Q: What does r²SCAN+rVV10 give for PtC2O4 [P21/c]?
A: The cell volume per atom is 12.2 Å³/atom.

Task: estimate the r²SCAN+D3(BJ) result for Ti3S2SeTe3 [R3].
Answer: cell volume per atom 23.7 Å³/atom

Q: What does DFT (r2SCAN) give for InBiSe2 [P4/mmm]?
A: The cell volume per atom is 27.3 Å³/atom.

Q: What does hybrid DFT (HSE06) give for Zr4W [P-1]?
A: The cell volume per atom is 21.8 Å³/atom.

Q: What does DFT (r2SCAN) give for CuNbN2 [R-3m]?
A: The cell volume per atom is 12.4 Å³/atom.

Task: estimate the r²SCAN+rVV10 result for ordered ZnTe0.25Se0.75 [P-43m].
Answer: cell volume per atom 23.8 Å³/atom

Task: estimate the DFT (r2SCAN) result for B2 ZrRu.
Answer: cell volume per atom 17.3 Å³/atom
Experiment gives it a volume of 17.16 Å³/atom (diffraction).

Q: What does r²SCAN+rVV10 give for Sr3Mg2Cu2Sb4 [P-3m1]?
A: The cell volume per atom is 27.5 Å³/atom.